At the HSE06 with spin–orbit coupling level, holes in NaGe3P3 (Pmc21) shows a peak thermoelectric power factor per relaxation time at 300 K of 12 ×10¹⁰ W/(m K² s), a peak thermoelectric power factor per relaxation time at 600 K of 23 ×10¹⁰ W/(m K² s) and a peak thermoelectric power factor per relaxation time at 900 K of 29 ×10¹⁰ W/(m K² s). In experiments on LiNbO3 (trigonal, R3c), the thermal conductivity is 4.2 W/(m K) (298 K). According to r²SCAN, ilmenite-type LiNbO3 (R-3) (at 300 K) has a lattice heat conductivity of 2.9 W/m-K, a monoisotopic lattice thermal conductivity of 2.9 W/m-K, a κph with boundary scattering for 100 nm grains of 2.6 W/m-K, a thermal diffusivity α (lattice only) of 1.0 mm²/s, a constant-volume heat capacity of 2.82 MJ/(m³ K) and a heat-capacity-weighted anharmonic linewidth (% of frequency) of 7.5. According to r²SCAN, Ti4ON3 (#221) has a formation energy per atom of -2.10 eV/atom. At the r²SCAN level, ordered Hf0.75Ti0.25N (#166) shows a modulus of rigidity of 175 GPa and a modulus of elasticity of 433 GPa. At the r2SCAN+rVV10 level, ZnBeTe2 (Pmn21) (at 300 K) shows a phonon frequency below which 50% of the heat is carried for a grain size of 100 nm of 69 cm^-1 and a phonon frequency below which 90% of the heat is carried for a grain size of 100 nm of 115 cm^-1. According to r2SCAN+rVV10, Cs5AgSb2 (#166) has an EFG Vzz (Ag) of -20.6 ×10²¹ V/m², an EFG asymmetry parameter η at the Ag site of 0.00, an EFG Vzz (Sb) of 7.95 ×10²¹ V/m², an EFG asymmetry parameter η at the Sb site of 0.00, a Sb NQCC (absolute value) of 104 MHz and a maximum antimony nuclear quadrupole resonance (NQR) frequency of 31.3 MHz. At the r²SCAN level, Na3Ti2O2(PO4)2F (#42) shows a V/N of 12.1 Å³/atom. According to r²SCAN, Mg5Zn2Ga5 (#12) has a width of the hyperbolic frequency range of 0.00 eV and an average interband ε₂ between 800 and 2500 nm of 59. At the r²SCAN level, GdGaGe2O7 (#14) (T/K = 300) shows a 50% thermal conductivity accumulation frequency of 55 cm^-1 and a 90% thermal conductivity accumulation frequency of 133 cm^-1. At the PBEsol level, CaMnAlIn2 (#123) (in the unit cell of BaMnAlIn2) shows an average nearest-neighbor distance of 2.654 Å and a ⟨d⟩ from the Ca site to its 12 NNs of 3.498 Å. According to r²SCAN, Ca10Al6Ge9 (R-3m) has a V/N of 23.4 Å³/atom. At the r²SCAN level, Sc2Zr2GeO6(BO3)2 (C2) shows a modulus of rigidity of 95 GPa and a modulus of elasticity of 247 GPa. According to r2SCAN shifted to the HSE06 gap with spin–orbit coupling, KBiMgS3 (#11) has a refractive index (589 nm, 15° from c) of 2.40, a 589 nm refractive index along an indicatrix axis inclined at 27° to a of 2.85 and a refractive index for 589 nm light polarised parallel to the b-axis of 3.03. Experimentally, Ba2BiNbO6 (double perovskite, R-3) has a smallest direct gap of 3.24 eV (film, UV-vis transmission and reflection). At the SCAN level, Ba2BiNbO6 (#148) shows a calculated Eg^dir of 2.442 eV. According to r²SCAN, ScHf5Si4 (#83) has a 3d-projected local density of states at the Fermi level per eV per scandium atom of 1.17, a 5d-projected local density of states at the Fermi level per eV per hafnium atom of 0.79 and a 3p-projected local density of states at the Fermi level per eV per silicon atom of 0.098. According to optB86b-vdW, ZrCu3 (P63/mmc) has a V/N of 14.5 Å³/atom. At the r2SCAN+rVV10 level, Na2ZnSi2P4 (#115) shows a mass density of 2.86 g/cc, a decomposition energy (negative if stable) of 120 meV atom⁻¹ and a cohesive energy of the solid of 3.44 eV/atom. At the r2SCAN+rVV10 level, Na2UPu2Se6 (C2/m) shows a conduction-band effective mass of 7.90 m0. At the PET-MAD-S 1.6 (machine-learned potential) level, TaMoW2 (Fm-3m) shows a bulk modulus B of 205 GPa. At the rVV10 level, Cd2SnPbGe2P2As2 (#1) ((100)-plane biaxial strain: -1.6%) shows a calculated Eg of 0.00 eV. According to LDA (VWN), Cr3FeAl4 (#123) (remark: not the ground state) has a calculated Eg of 0.00 eV. At the evGW0@r2SCAN level, ordered Rb0.5Cs0.25K0.25AgS (#12) shows a calculated Eg^dir of 1.269 eV. According to r2SCAN with spin–orbit coupling, Y5CoRh4 (#123) has a m_orb(Co) for M ∥ c of 0.051 μB and a μ_orb of Co (spins ∥ a) of 0.054 μB. At the HSE06 level, ordered Cs0.6Na0.4I0.6Br0.4 (#139) shows a calculated minimum vertical gap between the valence and conduction bands of 4.65 eV, a calculated SOC-corrected band gap of 4.31 eV and a calculated smallest same-k valence-to-conduction gap with SOC of 4.31 eV.